Computed values

tetragonal Sr3BN3 [P4/mmm, no. 123] | hybrid DFT (HSE06) | calculated min. direct gap: 1.34 eV
tetragonal CsRbCd2Sb2 [P4mm, no. 99] | PET-OMAD-S (machine-learned potential) | G_Hill: 11.76 GPa | Hill-averaged Young's modulus: 29.28 GPa | elastic modulus C11: 40.90 GPa | elastic modulus C12: 8.64 GPa | elastic modulus C13: 12.45 GPa | elastic modulus C33: 25.96 GPa
monoclinic HfO2 [P21/c], interstitial Hf | r2SCAN with HSE06 band edges (remark: further charges may be stable) | ZPL energy for hole capture by the +3 charge state: 3.16 eV | reorganisation energy λ for hole capture by a centre of charge +3: 0.86 eV | luminescence peak if a centre of charge +3 captures a hole radiatively: 2.31 eV | free-to-bound emission linewidth at 300 K (hole capture in charge state +3): 0.62 eV
HfZrO4 [Pc], Sc on Hf's site next to W on Hf's site, an ordered alloy | hybrid DFT (HSE06) | binding energy of the complex (energy released on pairing) for E_F at midgap: 0.42 eV | binding energy of the complex (energy released on pairing) for neutral pair from neutral constituents: 2.95 eV
orthorhombic CsK2Sn2Br7 [Imm2, no. 44] | r2SCAN+rVV10 shifted to the HSE06 gap | zero-frequency electronic refractive index: 2.05 | optical dielectric constant: 4.19 | optical constant n at 589 nm: 2.31 | static electronic birefringence: 0.239 | optical anisotropy Δn (589 nm): 0.609 | optical absorption edge at 1 μm⁻¹ (direct transitions only): 2.29 eV
tetragonal Ca2Ir4GaP3 [P-4m2, no. 115] | DFT (r2SCAN) | V/N: 16.4 Å3/atom
argyrodite-type Ag7AsS6 | r2SCAN-L | E_f: -0.14 eV atom⁻¹ [observed: formation enthalpy -201 kJ/mol (by electromotive force measurements)]
La8In2Bi [C2/m] | DFT (r2SCAN) | elastic constant C44: 22.1 GPa | elastic constant C55: 14.3 GPa | elastic constant C66: 22.8 GPa | elastic constant C15: -2.4 GPa | elastic constant C25: 1.4 GPa | elastic constant C35: -0.3 GPa
monoclinic (NH4)2Pd(C2O4)2·2H2O [P21/c, no. 14] | hybrid DFT (HSE06) | calculated electronic band gap: 4.36 eV
tetragonal Zr3Mn2Cu [P4/mmm, no. 123] | DFT (r2SCAN) | ε_2 at 0.5 eV excluding the intraband (Drude) term: 65 | ε_2 at 0.75 eV excluding the intraband (Drude) term: 49 | ε_2 at 1 eV excluding the intraband (Drude) term: 32 | ε_2 at 1.25 eV excluding the intraband (Drude) term: 25 | ε_2 at 1.5 eV excluding the intraband (Drude) term: 21 | ε_2 at 2 eV excluding the intraband (Drude) term: 15
tetragonal Zr4IrPd [P4/mcc, no. 124] | DFT (r2SCAN) | Zr 4d projected DOS at the Fermi level (states/eV per Zr atom): 1.19 | Ir 5d projected DOS at the Fermi level (states/eV per Ir atom): 0.32 | Pd 4d projected DOS at the Fermi level (states/eV per Pd atom): 0.13
orthorhombic TaIrPd [Cmcm, no. 63], Ir-193 Mossbauer data | DFT (r2SCAN) | δ_IS (Ir, rel. to Ir metal): 0.84 mm/s